{"formula": "CrNbO4", "sg": "#65", "case": "start: r²SCAN", "experimental value": "CrNbO4 (alloy, P42/mnm): band gap 2.39 eV (UV-vis diffuse reflectance)", "xc": "G0W0@r²SCAN", "fundamental gap from single-shot GW on top of r²SCAN [eV]": 1.46, "G0W0/r2SCAN lowest spin-allowed direct bandgap [eV]": 1.49, "CBM spin splitting (G0W0, r²SCAN starting point) [eV]": 0.00, "valence band edge spin splitting (G0W0 on r2SCAN) [eV]": 0.00}
{"formula": "LiMnCrO4", "sg": "#74", "case": "start: r²SCAN", "xc": "G0W0@r²SCAN", "fundamental gap from single-shot GW on top of r²SCAN [eV]": 2.10, "G0W0/r2SCAN lowest spin-allowed direct bandgap [eV]": 2.11, "CBM spin splitting (G0W0, r²SCAN starting point) [eV]": 0.00, "valence band edge spin splitting (G0W0 on r2SCAN) [eV]": 0.00}
{"formula": "inverse spinel NiMn2O4", "sg": "#74", "case": "start: r²SCAN", "xc": "G0W0@r²SCAN", "fundamental gap from single-shot GW on top of r²SCAN [eV]": 1.07, "G0W0/r2SCAN lowest spin-allowed direct bandgap [eV]": 1.20, "CBM spin splitting (G0W0, r²SCAN starting point) [eV]": 0.68, "valence band edge spin splitting (G0W0 on r2SCAN) [eV]": 0.23}